LaInO3 (lanthanum indate) (space group R-3c) was studied in r2SCAN + spin-orbit coupling, where its VB spin splitting equals 0.00 meV, its valence-band spin-splitting coefficient α equals 0.00 eV Å, its spin splitting ΔCB equals 0.00 meV and its spin-splitting coefficient αCB equals 0.00 eV Å.
CsIO3 (cesium iodate) (space group R3m) was studied in DFT-PBE, where its a-axis lattice constant equals 6.738 angstrom and its lattice parameter c equals 8.469 angstrom. Measurements on CsIO3 (R3m) find a = 6.605, c = 8.087 Å (296 K, diffraction).
Within r2SCAN, for one domain at 0 K, Bi24Nb2O41 (space group P222) is found to have an absolute c-axis piezoelectric strain coefficient d33 of 0.0 pC/N.
C8H7CuO2S (space group Pc) was studied in r2SCAN+rVV10, where its mean atoms-in-molecules (AIM) charge on Cu equals 0.49 e, its mean atoms-in-molecules (AIM) charge on H equals 0.07 e, its mean atoms-in-molecules (AIM) charge on C equals 0.23 e, its mean atoms-in-molecules (AIM) charge on O equals -1.19 e and its mean atoms-in-molecules (AIM) charge on S equals -0.42 e.
orthorhombic Mo5TeO16 was studied in DFT (r2SCAN), where its bulk modulus K equals 74 GPa.
Within r2SCAN+rVV10, CuInZrTe2Se (space group Cmcm) is found to have an EF-referenced center of mass of the occupied Se 4p partial DOS of -3.97 eV.
Ca6HfO8 (space group Fm-3m) was studied in DFT (r2SCAN), where its lattice thermal conductivity along the a axis at 300 K from the Boltzmann transport equation with r2SCAN equals 7.53 W/(m·K), its κph(300 K) parallel to b from the Peierls–Boltzmann equation at the r²SCAN level equals 7.53 W/(m·K), its phonon thermal conductivity along the c axis at 300 K from r2SCAN Boltzmann transport calculations equals 7.53 W/(m·K), its MFP below which phonons contribute 50% of κ_lat at 300 K (r²SCAN, BTE) equals 52.4 nm, its isotope-pure κph at T = 300 K, averaged over directions (BTE, r2SCAN) equals 7.60 W/(m·K) and its τ_4ph⁻¹/τ_tot⁻¹ for heat-carrying modes (r2SCAN-BTE, T = 300 K) equals 4.1 %.
BCl (space group P42/nmc) (under an applied pressure of 0.5 GPa) was studied in HSE06+D3, where its change in cell volume equals -7.565 %.
dolomite-type BaSn(BO3)2 was studied in hybrid DFT (HSE06), where its calculated smallest valence-to-conduction band separation at the same k-point equals 6.00 eV, its calculated energy gap including spin-orbit interaction equals 5.72 eV and its calculated minimum direct band gap with spin-orbit coupling equals 6.00 eV.
W4Cr (space group I4/mmm) was studied in DFT (r2SCAN), where its shear elastic modulus equals 144 GPa and its elastic modulus (E) equals 375 GPa.
Within DFT (r2SCAN), the (001) surface of Ca2Au3GaAl4 (space group P-4m2) (ending in Ca over Al) is found to have a WF of 2.95 eV.
Within hybrid DFT (HSE06), CdZnInOF5 (space group Pna21) is found to have a calculated smallest valence-to-conduction band separation at the same k-point of 3.79 eV.